CuPt-ordered InGaP2 in R3m by HSEsol → calculated Eg (direct) 1.53 eV, crystal density 4.56 g/cc, formation energy ΔEcp relative to the most competing phases 39 meV per atom; vs measured: band gap = 1.8 eV (CuPt-ordered, 298 K, approximate, spontaneously ordered sample)
Mn2NaHS2 in I4mm by r2SCAN → calculated Eg (direct) 0.46 eV
WMgEu2O6 in P21/c by PBE → calculated Eg (direct) 0.30 eV
PbHfSe3 in Pnma by HSE06 → calculated Eg (direct) 1.57 eV
Cs4ZrTe3Se in Pnma by HSE06 → calculated Eg (direct) 3.10 eV
AlVFe2 in Fm-3m by r2SCAN → calculated Eg (direct) 0.45 eV
CdBiO2I in Amm2 by HSE06+D3 → calculated Eg (direct) 2.97 eV, crystal density 7.66 g/cc; vs measured: CdBiO2I (alloy, I4/mmm): band gap = 2.52 eV (nanostructure, optical absorption edge)
YScCl3 in C2/m by HSEsol → calculated Eg (direct) 1.12 eV, crystal density 3.42 g/cc